compound, symmetry, case, theory, remark, result, observed
Rb2AuBrF8, "Immm, #71", -, r²SCAN+rVV10, -, density ρ 5.04 g/cc; E_compound − E_competing phases -4 meV/atom; cohesive energy 3.05 eV per atom, -
ZnMoO4·H2O, "Fddd, #70", -, DFT-r2SCAN, -, net spin moment 0.00 Bohr magnetons per atom, -
strontium titanium chloride (SrTiCl6), "R-3, #148", -, "r²SCAN+rVV10 with independent particles and HSE06's gap, where absorption reaches 1 per μm", "by direct transitions alone, 0.03 eV above the indirect gap", E(α = 1 μm⁻¹) 3.49 eV, -
TaMoS2Se2, "Cm, #8", "2D form, 1 monolayer", PBE+D3(BJ), -, cleavage energy 0.60 J m-2, -
K (elemental potassium), "Fm-3m, #225", -, PET-MAD-S 1.6 (machine-learned potential), -, cell volume per atom 76.7 Å³ per atom, K (Im-3m): volume 75.62 Å³/atom (diffraction)
beryllium zinc selenide (BeZnSe2), "P3m1, #156", -, DFT-PBEsol, -, cell volume per atom 19.6 Å³ per atom, -
RbBe2BO3F2, R32, -, DFT-PBE, without LO-TO splitting, highest optical phonon frequency at Γ 1266 cm^-1, -
Cs2ZrO3, Cmcm, temperature: 300, "self-consistent phonons (a learned potential corrected by r²SCAN, on DFT's structure as the potential relaxed it when warm)", -, "dynamical stabilization temperature (SCPH, r2SCAN-corrected potential) 0.0 K", -
rubidium chromium oxide (RbCr3O8), "P-3, #147", -, r²SCAN+U, -, density ρ 3.38 g/cc; E_compound − E_competing phases 6 meV/atom, -
yttrium nickel antimonide (YNiSb), "F-43m, #216", -, GW (G0W0@PBE), -, theoretical band-gap energy 0.89 eV, -
sodium iron selenide (Na2FeSe2), "Ibam, #72", -, DFT-r2SCAN, -, net spin moment 0.00 Bohr magnetons per atom, -
rocksalt sodium bromide, -, -, RPBE, doubtful: the reference from which the result counts may be unsound, E_f -1.72 eV per atom, "formation enthalpy -86 kcal/mol, or -1.86 eV/atom (298 K)"
Na-Ca-Pt compound NaCa2Pt2, "Immm, #71", -, DFT-r2SCAN, -, density ρ 7.20 g/cc; E_compound − E_competing phases 60 meV/atom; cohesive energy 4.04 eV per atom; density of states at the Fermi energy 0.29 per eV per atom, -
Ca3Er4Rh2Po2, "Imm2, #44", -, DFT-r2SCAN, 4f levels left out, theoretical band-gap energy 0.00 eV, -
CsCaHF2, "P4/mmm, #123", -, the Bethe-Salpeter equation (on r²SCAN's bands), -, "lowest singlet exciton binding energy from the Bethe–Salpeter equation 1.291 eV; energy separation from S1 to the first bright excitonic state 0.000 meV; splitting between the lowest singlet and the first non-dark singlet 0.000 meV; total oscillator strength of the lowest bright exciton 5.80 per nm³; oscillator strength f of the lowest-energy bright exciton, maximized over light polarization 8.7 per nm³; exciton singlet–triplet splitting 634.4 meV", -
Tb-Rh-Sn compound Tb2Rh3Sn5, "Ibam, #72", -, DFT-PBEsol, -, cell volume per atom 21.1 Å³ per atom, -
strontium manganese gallium oxide (Sr3MnGaO6), "C2/c, #15", -, DFT-r2SCAN, -, largest local spin magnetic moment μ_spin 3.700 Bohr magnetons, -
FeNiB2, Pmn21, -, DFT-r2SCAN, -, E_f -0.24 eV per atom, -
Be2SiS4, "Pmn2_1, #31", -, DFT-r2SCAN, -, net spin moment 0.00 Bohr magnetons per atom, -
cubic boron monoarsenide, -, P = 9 GPa, DFT-PBE, -, polycrystalline shear modulus in the Voigt-Reuss-Hill approximation 136.4 GPa; VRH-averaged elastic modulus E 322.1 GPa; elastic stiffness coefficient c11 309.6 GPa; elastic stiffness coefficient c12 97.21 GPa; elastic stiffness coefficient c44 161.3 GPa, "BAs (cubic, F-43m) at ambient pressure: shear modulus 128 GPa, Young's modulus 388 GPa (single crystal), C11 285 GPa (single crystal, 298 K), C12 79.5 GPa (single crystal, 298 K), C44 149 GPa (single crystal, 298 K)"
β-zinc molybdenum oxide, -, (010) surface, r²SCAN+rVV10, -, surface semi-local DFT ionization potential (IP) 7.28 eV; surface χ (semilocal DFT) 4.78 eV, -
lanthanum nickel nitride (LaNiN), "P4_2/mmc, #131", -, DFT-PBEsol, -, resistivity of a square wire of width 8 nm at 300 K 109.3 μΩ-cm, -
PdSbI, "P2_13, #198", -, DFT-r2SCAN, -, density of states at the Fermi energy 0.667 per eV per atom, -
Y-Ti-Ga compound YTiGa, "P4/nmm, #129", -, DFT-r2SCAN, -, cell volume per atom 21.7 Å³ per atom, -
rubidium silver gold fluoride (Rb2AgAuF8), "Fmmm, #69", -, DFT-r2SCAN, -, density ρ 4.66 g/cc; E_compound − E_competing phases 0 meV/atom; cohesive energy 3.17 eV per atom, -
potassium mercury arsenide (KHgAs), "P6_3/mmc, #194", -, r²SCAN with spin-orbit coupling, -, r²SCAN bandgap Eg with SOC 0.02 eV, -
Hg2(BF4)F, Imm2, -, rev-vdW-DF2, -, net spin moment 0.00 Bohr magnetons per atom, -
ThS2 (thorium disulphide), "P6_3mc, #186", -, r²SCAN+D4, -, sliding energy barrier 1.99 meV Å⁻²; interlayer sliding barrier (at the harder gap if there are two) 1.99 meV Å⁻², -
potassium sodium oxide (KNaO), "C2/m, #12", -, DFT-r2SCAN, -, theoretical band-gap energy 2.36 eV, -
VTaCN, "P-6m2, #187", -, DFT-r2SCAN, -, theoretical band-gap energy 0.00 eV, -
MgTeCl6, "R-3, #148", -, r²SCAN+rVV10, -, density ρ 2.86 g/cc; E_compound − E_competing phases 3 meV/atom; cohesive energy 2.86 eV per atom, -
Li-Pt-Zn compound LiPt2Zn, "P4/mmm, #123", "wavelength: 633, thickness: 10", DFT-r2SCAN, -, "chroma in the L*a*b* color space 3; solar absorptance of a flat surface 32 %; T_vis (daylight, 10 nm thick film) 21 %; width of the hyperbolic energy window 0.00 eV; polarised reflectance contrast ΔR at 633 nm 6 points", -